[HSE06 hybrid DFT] monoclinic Na₅AgAs₂S₈ [Pm], under uniaxial strain of -0.75% in the [010] direction: theoretical minimum direct band gap = 2.980 eV
[r2SCAN+D3(BJ)-ATM] rhombohedral HgIn₄As₄S [R3m] (remark: doubtful: the gap is so narrow that the bands may be crossed or inverted): theoretical minimum direct band gap = 0.023 eV
[r2SCAN meta-GGA] AgInS2O8 [C2/m]: theoretical minimum direct band gap = 3.074 eV
[mTASK] trigonal Ba₂H₃Br [P-3m1], sheared by +4.5% between the [11-20] and [1-100] axes: theoretical minimum direct band gap = 5.309 eV
[PBEsol+D3(BJ)] triclinic C₁₄H₄Te₁₂ [P-1]: theoretical minimum direct band gap = 0.476 eV
[sX-LDA] trigonal HfZrPtS₆ [P3m1]: theoretical minimum direct band gap = 1.597 eV
[HSE06 hybrid DFT] trigonal NaAgBaFeV₂O₈ [P3m1], biaxially strained by +2% in the (0001) plane, cell otherwise fixed (remark: doubtful: a missing or small moment may come from starting with too little spin, or none): theoretical minimum direct band gap = 3.300 eV
[SCAN] rhombohedral InAl₃Sb₃As [R3m] (remark: doubtful: the gap is so narrow that the bands may be crossed or inverted): theoretical minimum direct band gap = 0.044 eV
[HSE12] Al5PSb4 [R3m]: theoretical minimum direct band gap = 1.168 eV
[DSH] Ba3CdO4 [Cmmm], on the lattice of Ba3SrO4: theoretical minimum direct band gap = 3.923 eV
[HSE06+D3(BJ)] HgB2C8N8 [P-3m1]: theoretical minimum direct band gap = 6.366 eV
[HSE06 hybrid DFT] In2Al5As7 [R3m]: theoretical minimum direct band gap = 1.737 eV
[HSE06 hybrid DFT] tetragonal CaMoSe₄ [I4₁/a]: theoretical minimum direct band gap = 0.779 eV
[optB86b-vdW] rhombohedral Sc₅Al₂N₇ [R-3m]: theoretical minimum direct band gap = 1.269 eV
[DD-r2SCANH] tetragonal AlHCl [I4/mmm], in the unit cell of InHCl: theoretical minimum direct band gap = 4.212 eV
[HSE06+D3] monoclinic C₂₂F₁₄ [C2/m]: theoretical minimum direct band gap = 3.125 eV [experimental value: C22F14 (P21/c): optical gap = 1.78 eV (film, spectroscopic ellipsometry)]
[DFT-LDA] rhombohedral ScIn₃Se₆ [R3], in the unit cell of ScIn₃S₆: theoretical minimum direct band gap = 0.975 eV
[sX-LDA] chalcopyrite MgSiAs2 [I-42d], -1% biaxial strain in the (110) plane: theoretical minimum direct band gap = 1.474 eV [experimental value: unstrained MgSiAs2 (I-42d): band gap = 1.83 eV]
[HISS] tetragonal LaLuCu₂O₂Se₂ [P4mm]: theoretical minimum direct band gap = 2.616 eV
[HSE06+D3(BJ)] hexagonal ordered In₀.₂₅Al₀.₇₅Se [P6₃mc], in the unit cell of InAl₃Te₄: theoretical minimum direct band gap = 1.273 eV, median energy of optical transitions = 5.378 eV
[r2SCAN meta-GGA] orthorhombic SnO₂ [Pbca] (remark: doubtful: two programs disagree under PBEsol): theoretical minimum direct band gap = 1.988 eV [experimental value: SnO2 (rutile, P42/mnm): band gap = 3.8 eV (powder, UV-vis-NIR diffuse reflectance)]
[HSE06 hybrid DFT] rhombohedral Y₂LuAlO₆ [R-3], in the unit cell of La₂LuAlO₆: theoretical minimum direct band gap = 5.735 eV
[M06-2X] triclinic C₅₂H₄₆O₄ [P-1], P = 4 GPa: theoretical minimum direct band gap = 4.865 eV
[HSE06 hybrid DFT] monoclinic LuI₃O₉ [P2₁/c], in the unit cell of EuI₃O₉: theoretical minimum direct band gap = 5.383 eV